Simulation summary

compound  space group  theory  mean atomic volume [Å3/atom]  observed
KCo2S2  I4/mmm  HSE  19.5  -
SrCa2YTe4  P2/m  r²SCAN+rVV10  32.0  -
Rb₃ZrF₇  Cm  r²SCAN  19.9  -
Sc₂TiInN  P4/mmm  r²SCAN  16.7  -
ScCl₃ (scandium chloride)  R-3  r²SCAN  27.6  volume = 26.11 Å³/atom (293 K, diffraction)
Au₉InSb₂  P-3m1  MACE-MPA-0 (machine-learned potential)  19.7  -
RbMgP  P4/nmm  HSE  26.8  -
Ta₂WMoC₄  Amm2  optB88-vdW  11.1  -